{"compound": "AlInCu2O4", "space_group": "P-3m1", "method": "r²SCAN+D3(BJ)-ATM", "remark": "doubtful: it includes the strain energy of another functional's geometry", "ΔE_f [eV/atom]": -1.71}
{"compound": "NaCl-type scandium phosphide", "method": "PET-OMAD-S (machine-learned potential)", "remark": "without LO-TO splitting", "highest optical phonon frequency at Γ [cm-1]": 306}
{"compound": "OsFe2Ta3Sb3", "space_group": "I-4m2", "method": "r2SCAN", "magnetic moment [μB/atom]": 0.00}
{"compound": "TaSbAs", "space_group": "C2/m", "method": "r2SCAN", "ΔE_f [eV/atom]": -0.29}
{"compound": "Hf2GeSiO8", "space_group": "I-4m2", "system": "neutral hafnium-site vacancy (V_Hf) (site 2 of 2), 48-atom supercell, referenced to the pure elements", "method": "AM05", "remark": "doubtful: it includes the strain energy of another functional's geometry", "energy of formation [eV]": 18.46}
{"compound": "hessite (silver(I) telluride)", "method": "r2SCAN", "D_calc [g/cm³]": 8.25, "E_coh [eV/atom]": 2.76, "density of states at the Fermi level [per eV per atom]": 0.01, "experimental value": "density = 8.405 g/cm³ (III, hessite, monoclinic, 298 K, natural mineral), cohesive energy = 2.82 eV per atom (heats of formation)"}
{"compound": "Ga3Te3I2Br", "space_group": "P31m", "method": "r²SCAN+rVV10", "magnetic moment [μB/atom]": 0.00}
{"compound": "TcCePN", "space_group": "P4/nmm", "method": "r2SCAN", "magnetic moment [μB/atom]": 0.08}
{"compound": "Ta4NiGe", "space_group": "P4/mcc", "method": "r2SCAN", "magnetic moment [μB/atom]": 0.00}
{"compound": "SnSi3", "space_group": "P3m1", "system": "+1% biaxial strain in the (0001) plane", "method": "PET-MAD-S 1.6 (machine-learned potential)", "energy difference ΔE with respect to the unstrained lattice [meV/atom]": 2.343, "average in-plane stress (tensile positive) [GPa]": 1.570}
{"compound": "α-Zr", "space_group": "P63/mmc", "system": "+2% biaxial strain in the (0001) plane", "method": "PBEsol", "volume [Å³/atom]": 23.0, "experimental value": "unstrained Zr (P63/mmc): volume = 23.28 Å³/atom (diffraction)"}
{"compound": "Mn2MgF6", "space_group": "C2/m", "method": "r2SCAN", "D_calc [g/cm³]": 3.71, "E_coh [eV/atom]": 4.69}
{"compound": "CuPdLiSi", "space_group": "F-43m", "method": "r²SCAN with the coupling to phonons", "Sommerfeld constant γ from r2SCAN [mJ/(mol K²)]": 4.12}
{"compound": "boric oxide", "space_group": "Fdd2", "method": "diffusion Monte Carlo on cohesion (with LDA's fixed nodes)", "diffusion Monte Carlo cohesive energy [eV/atom]": 6.65, "experimental value": "B2O3 (phase not stated): cohesive energy = 6.4943 eV per atom (single crystal, 0 K)"}
{"compound": "CuBiBaS3", "space_group": "P2_1/m", "method": "r2SCAN", "ΔE_f [eV/atom]": -1.08}
{"compound": "Cl4O2F6", "space_group": "P-1", "method": "r²SCAN+rVV10", "D_calc [g/cm³]": 2.38, "E_coh [eV/atom]": 1.86}
{"compound": "LiBeCO3F", "space_group": "Cc", "method": "HSE06", "ΔE_f [eV/atom]": -2.28}
{"compound": "MgCuAlH6", "space_group": "P42nm", "method": "r2SCAN", "D_calc [g/cm³]": 2.60, "decomposition energy ΔE_d (compound minus competing phases) [meV/atom]": 116, "E_coh [eV/atom]": 2.60}
{"compound": "K2LiAuS2", "space_group": "Cccm", "method": "r²SCAN+rVV10", "D_calc [g/cm³]": 3.87, "decomposition energy ΔE_d (compound minus competing phases) [meV/atom]": 17, "E_coh [eV/atom]": 3.37}
{"compound": "Ga2Au", "space_group": "Fm-3m", "system": "-1.2% strain applied along the [001] axis", "method": "PBEsol", "theoretical band gap [eV]": 0.00, "experimental value": "unstrained Ga2Au (CaF2 type, Fm-3m): band gap = 0 eV (a metal, no gap)"}
{"compound": "Al3P2Sb", "space_group": "Imm2", "method": "HSE06@PBE", "theoretical band gap [eV]": 1.30}
{"compound": "GaInCu2O4", "space_group": "P-3m1", "method": "PBEsol", "remark": "doubtful", "low-frequency dielectric constant": 10.0}
{"compound": "SrLiAs", "space_group": "Pnma", "method": "HSE06+D3", "ΔE_f [eV/atom]": -1.25}
{"compound": "ReTa2B2", "space_group": "P4/mbm", "method": "r2SCAN", "volume [Å³/atom]": 11.9}